DFT results

Within r2SCAN, trigonal BaBiSbO<sub>6</sub> in P312, No. 149 is found to have a theoretical band gap of 2.3 eV. Within r2SCAN, NdAl3(BO3)4 (neodymium aluminum borate) in R32 is found to have a strongest Raman line of 1023 cm-1, a strongest Raman line percent of area of 24, a strongest Raman line efficiency of 11 ×10⁻⁹ per cm per sr, a total Raman efficiency of 47 ×10⁻⁹ per cm per sr and a mean electronic permittivity of 3.13. orthorhombic CrBON in Pmc2<sub>1</sub>, No. 26 was studied in r2SCAN, where its mean phonon frequency (Cr) equals 264 cm-1, its mean phonon frequency (B) equals 721 cm-1, its mean phonon frequency (O) equals 498 cm-1 and its mean phonon frequency (N) equals 700 cm-1. An arsenic atom occupying a selenium lattice site (AsSe) in guanajuatite (Bi<sub>2</sub>Se<sub>3</sub>) (4c site (0.37, 0.25, 0.55)) was studied in r2SCAN+rVV10 with HSE06 band edges, where its zero phonon line (electron capture at charge 0) equals 1.01 eV, its relaxation energy (electron capture at charge 0) equals 0.45 eV, its mean phonon energy (electron capture at charge 0) equals 12 meV, its lower bound on the Huang Rhys factor (electron capture at charge 0) equals 39.0, its classical barrier to nonradiative capture (electron capture at charge 0) equals 0.17 eV and its emission peak if radiative (electron capture at charge 0) equals 0.56 eV. HfCu in Cmcm was studied in rev-vdW-DF2, where its volume equals 17 Å³/atom. Within r2SCAN shifted to the HSE06 gap, orthorhombic AlCrSe<sub>3</sub> in Pnma, No. 62 is found to have a theoretical onset above band gap of 0.14 eV, an onset of direct absorption at 10 per μm of 2.43 eV, a direct absorption at 589 nm of 1.9 per μm and an efficiency of an ideal solar cell 0.5 μm thick by direct absorption of 20.2 %. Within HSE06, W substituting for Pd in δ-Pd2Al3 in P-3m1 (1 in 18) is found to have a substitution energy of 4.1 eV. Within PET-MAD-S 1.6 (machine-learned potential), monoclinic TaNbAsSb in Cm, No. 8 is found to have a bulk modulus of 145 GPa. Within vdW-DF-C09, cubic Nb<sub>2</sub>CrMn in Fm-3m, No. 225 (lattice fixed to that of Nb<sub>2</sub>CrRu) (remark: doubtful) is found to have a mean Fermi velocity of 3.887 10⁵ m/s. amorphous Te<sub>57</sub>Ag<sub>23</sub>Se<sub>20</sub> was studied in r2SCAN+rVV10 (remark: a learned potential made the glass), where its density equals 6.437 g/cm³, its Young's modulus equals 30.051 GPa, its mean coordination equals 3.659, its mean bond length equals 2.810 Å and its formation energy equals 0.047 eV/atom. rhombohedral K<sub>2</sub>SrBe<sub>2</sub>F<sub>8</sub> in R-3m, No. 166 was studied in HSE06, where its lattice constant a equals 5.442 Å, its lattice constant c equals 20.57 Å, its density equals 3.171 g/cm³ and its mean distance to the nearest neighbour equals 1.780 Å. Ti4RuPt in P4/mmm was studied in MACE-MPA-0 (machine-learned potential), where its formation energy equals -0.6 eV/atom. Within PBEsol, Re5Si in Cmmm (remark: without LO-TO splitting) is found to have a highest zone-center phonon frequency of 285 cm-1. In experiments on K2P2O5F2 (C2/c), the volume is 15.64 Å³/atom (diffraction). monoclinic K<sub>2</sub>P<sub>2</sub>O<sub>5</sub>F<sub>2</sub> in C2/c, No. 15 was studied in r2SCAN, where its volume equals 16 Å³/atom. Electrons in Mg4CdSe5 in P3m1 was studied in r2SCAN + spin-orbit coupling, where its Seebeck coefficient at 300 K (doping 1e+18 per cm³) equals -320 μV/K, its Seebeck coefficient at 300 K (doping 1e+19 per cm³) equals -129 μV/K and its Seebeck coefficient at 300 K (doping 1e+20 per cm³) equals -17 μV/K. La2MgCo5B2 in P4/mbm was studied in r2SCAN, where its resistivity times mean free path along worst axis equals 45.3 ×10⁻¹⁶ Ω m² and its spin polarisation of current equals 46 %. tetragonal MgBeGe<sub>2</sub>P<sub>4</sub> in I-4, No. 82 (lattice fixed to that of MgBeSi<sub>2</sub>P<sub>4</sub>) was studied in r2SCAN, where its lowest optical phonon at the zone centre (negative if imaginary) equals 116.2 cm⁻¹, its mean electronic relative permittivity equals 9.114 and its long-wavelength refractive index (mean over directions) equals 3.019. Within r2SCAN, tetragonal K<sub>2</sub>Sc<sub>2</sub>As<sub>2</sub>O in I4/mmm, No. 139 is found to have a formation energy of -1.7 eV/atom. Within r2SCAN+rVV10, monoclinic La<sub>6</sub>PtP<sub>2</sub>Se<sub>3</sub> in C2/m, No. 12 is found to have a nearest neighbours (La–P) of 2.96 Å, a nearest neighbours (La–Pt) of 2.96 Å and a nearest neighbours (La–Se) of 3.05 Å. Within PBEsol, a (0 1 0) slab of monoclinic Ca<sub>3</sub>Zn<sub>2</sub>Si<sub>4</sub> in C2/m, No. 12 (thickness t = 8.2 Å) is found to have a theoretical band gap of 0.0 eV. Within AM05, tetragonal K<sub>2</sub>NiCl<sub>4</sub> in I4/mmm, No. 139 is found to have a density of states within about 0.2 eV of the Fermi level of 0.271 states/eV per atom, a spin polarisation near the Fermi level of 15.37 % and a largest spin moment on one atom of 0.337 μB. As vacancy in Ba2Sr3As4 in P21/c (site 4e at 0.0 0.11 0.61, in the growth that favours it most) was studied in r2SCAN+rVV10 with HSE06 band edges (remark: further charges may be stable), where its formation energy with Fermi level at valence band top (charge +1) equals -0.02 eV. Within r2SCAN with HSE06 band edges, Li on Cd's site in Na4CdU3N8 in R-3m (in equilibrium with the phases into which the crystal would decompose) is found to have a formation energy with Fermi level at valence band top (charge 0) of 0.98 eV and a formation energy with Fermi level at valence band top (charge -1) of 1.02 eV. Within HSE06, trigonal CoIr<sub>2</sub>In<sub>3</sub> in P-3m1, No. 164 is found to have a theoretical band gap of 0.0 eV.